## MnRhSb (space group P4/nmm)
r2SCAN results
crystallographic density Dx: 8.42 g/cm³
energy above the convex hull of competing phases: 82 meV/atom
E_coh per atom: 4.15 eV per atom
density of states at the Fermi level: 0.55 per eV per atom

## Li₂PtAl (space group F4̄3m)
PBE results
volume per atom: 13.8 Å3/atom
measured: volume = 13.47 Å³/atom (diffraction)

## TiNb2Al (space group P4/mmm)
AM05 results
volume per atom: 16.6 Å3/atom

## SrYS₂ (space group R3̄m)
PBEsol results
formation energy from the elements: -2.15 eV per atom

## gamma TiAl, uniaxial strain ε = -1% along [110]
PBEsol results
ρ(300 K): 20.1 micro-ohm cm
measured: unstrained TiAl (phase not stated): resistivity = 48.5 μΩ cm (fused sample)

## Y₄NiZn₃ (space group Im3̄m)
r2SCAN results
calculated band gap Eg: 0.00 eV

## ZnMn₂O₃ (space group P3m1)
r2SCAN results
crystallographic density Dx: 4.94 g/cm³
energy above the convex hull of competing phases: 8 meV/atom
E_coh per atom: 4.55 eV per atom

## Sr2ZnMoN4 (space group P21/m)
BEEF-vdW results
volume per atom: 15.3 Å3/atom

## TaNbTe₄ (space group P2/m)
LDA results
formation energy from the elements: -0.39 eV per atom

## Cs₄PdBr₂ (space group I4̄2d)
r2SCAN+rVV10 results
net magnetization: 0.00 μB per atom

## HfZrVTe₆ (space group Cm), isolated sheet, layer count 2
PBE+D3(BJ) results
energy of cleavage: 0.57 J/m^2

## LaRhIn₂ (space group Cmcm)
r2SCAN results
crystallographic density Dx: 8.42 g/cm³
energy above the convex hull of competing phases: -63 meV/atom
E_coh per atom: 4.31 eV per atom
density of states at the Fermi level: 0.40 per eV per atom

## Mo (space group Im-3m), at 5 GPa
PBEsol results
elastic constant C44: 112.2 GPa
Poisson's ratio (Hill): 0.310
isotropic aggregate VP: 6.713 km/s
transverse elastic wave velocity in the polycrystal: 3.523 km/s
elastic-constant Debye temperature TD: 475.4 K
measured: Mo (Im-3m) at ambient pressure: C44 = 111 GPa (single crystal, 298 K), longitudinal speed of sound = 6.25 km/s (polycrystal, 295 K), transverse speed of sound = 3350 m/s, or 3.35 km/s (298 K), Debye temperature = 375 K (average value); Mo (bcc, Im-3m) at ambient pressure: Poisson's ratio = 0.3 (polycrystal, from sound speeds)

## Pt, under 20 GPa pressure
r2SCAN results
volume per atom: 14.4 Å3/atom
measured: Pt (Fm-3m) at ambient pressure: volume = 15.08 Å³/atom (diffraction)

## Ca₂PI (space group R3̄m)
r2SCAN results
calculated direct band gap: 2.158 eV

## rock-salt SrO
r2SCAN, Reuss's bound at 300 K results
r2SCAN Reuss-averaged bulk modulus at 300 K: 89 GPa
measured: bulk modulus = 91 GPa